Calculated properties

## Na6Ag4Mg5Si5O20 in I-4, #82
a hybrid's calculation of manganese's light (HSE06 ΔSCF on r²SCAN+U's structure, scaled to measurement) results
Mn²⁺ photoluminescence (PL) energy: 2.3 eV

## Rb2TeSe4 in C2/m, #12
HSE06 results
electronic part of the relative permittivity (εel): 6.75
refr. index: 2.60
refractive index anisotropy (Δn): 0.645
reflectivity below the band gap: 0.197
electronic polarizability αe: 35.0 Å³ per formula unit